First-principles data

| Crystal | Space group | Case | experiment | Method | Remark | Result |
|---|---|---|---|---|---|---|
| monoclinic PdNi3Si4 | P2_1/m | - | - | DFT-r2SCAN | - | 46 component of the elastic stiffness tensor in Voigt notation -8.7 GPa |
| Ti4CuGe3 | I4/mcm | - | - | DFT-r2SCAN | - | ρλ along the worst axis 26.2 ×10⁻¹⁶ Ω m²; spin polarization of the current 11 % |
| NaTaN2 | R-3m | holes | - | HSE06+SOC | - | Seebeck coefficient at 900 K and a carrier concentration of 1e+18 cm⁻³ 665 μV K⁻¹; Seebeck coefficient at 900 K and a carrier concentration of 1e+19 cm⁻³ 468 μV K⁻¹; Seebeck coefficient at 900 K and a carrier concentration of 1e+20 cm⁻³ 281 μV K⁻¹; Seebeck coefficient at 900 K and a carrier concentration of 1e+21 cm⁻³ 148 μV K⁻¹ |
| Mn6Ni16Si7 | Fm-3m | - | Young's modulus 220 GPa (polycrystal, Berkovich nanoindentation) | DFT-r2SCAN | - | shear elastic modulus 93.2 GPa; modulus of elasticity 238 GPa; negative ratio of transverse to axial strain 0.28; mass density 7.22 g/cm^3; bulk modulus of elasticity 180 GPa; AU 0.03 |
| tetragonal Sn3AuCu4La2 | P-4m2 | - | - | DFT-r2SCAN | - | L* (CIELAB colour) 76; a* coordinate in CIELAB color space 1; CIELAB yellow-blue coordinate b* 5; CIELAB chroma C* 5 |
| tetragonal Ir3Zr2Ca | P4/mmm | - | - | DFT-r2SCAN | - | N(EF) with SOC 0.55 per eV per atom; spin-orbit-corrected cohesive energy E_coh 6.17 eV/atom |
| In4As3P | Pmm2 | - | - | r2SCAN+rVV10 | - | E(VB) − E(VB−1) 0.00 eV |
| orthorhombic tantalum(V) oxide (Ta2O5) | Cmmm | - | Ta2O5 (β, orthorhombic): density 8.18 g/cm³ | DFT-r2SCAN | - | length of lattice vector a 3.838 Å; length of lattice vector b 13.03 Å; c 3.858 Å; mass density 7.604 g/cm^3; average nearest-neighbour interatomic distance 1.933 Å |
| rhombohedral AgNdO2 | R-3m | - | - | HSE06 with spin-orbit coupling where it matters, at 300 K | without spin-orbit coupling | density of states effective mass for electrons mde with the HSE06 hybrid functional 0.64 m₀ |
| K4SeSO6 | P3m1 | -3% biaxial strain in the (0001) plane | - | HSE06+BSE | - | lowest direct exciton binding energy 2.028 eV; excitation energy of the lowest-lying bright excitonic state 4.198 eV; n at 589 nm including e–h interaction 1.738 |
| monoclinic Sc6ZnSe3S2 | C2/m | - | - | DFT-r2SCAN | - | S 3p orbital occupancy per atom 4.8; S 3p-band center vs. EF (occupied states) -5.45 eV |
| rhombohedral ErOCl | R-3m | - | - | r2SCAN+rVV10 | - | me* (DOS) 3.9 m₀; conduction-band effective DOS at 300 K 2e+20 cm⁻³; CB1–CB2 separation 1.63 eV; effective mass of holes 2.6 m₀; density-of-states mass md* for holes 4.5 m₀; VB effective density of states at 300 K 2.4e+20 cm⁻³ |
| tetragonal InZn2AgO4 | I-42m | uniaxial strain ∥ [110]: -1% | - | DFT-PBEsol | - | lowest Γ-point phonon frequency excluding acoustic modes (imaginary reported as negative) 34.95 cm⁻¹ |
| monoclinic AsSeS | P2_1 | - | - | r2SCAN+SOC | The undoped crystal's own electrons and holes change the coefficient by 10 μV/K or more up to 10¹⁸ per cm³ at 900 K, and the second set's often at heavier doping and lower temperature too. Those values hang on the gap, and on giving electrons and holes the same relaxation time. r2SCAN usually makes a gap too narrow. HSE06 gives these bands a gap of 1.90 eV | undoped electrical conductivity over relaxation time at 900 K 0.0027 ×10¹⁸ per Ω m s |
| trigonal cesium hexachlorouranate(IV) (Cs2UCl6) | P-3m1 | - | - | DFT-HSE06 | - | largest sphere-integrated U moment magnitude 1.87 Bohr magnetons |
| Sc11Fe4Ga9 | Cmmm | - | - | DFT-r2SCAN | - | average net Bader charge per Sc atom 1.40 e; average net Bader charge per Fe atom -1.16 e; average net Bader charge per Ga atom -1.19 e |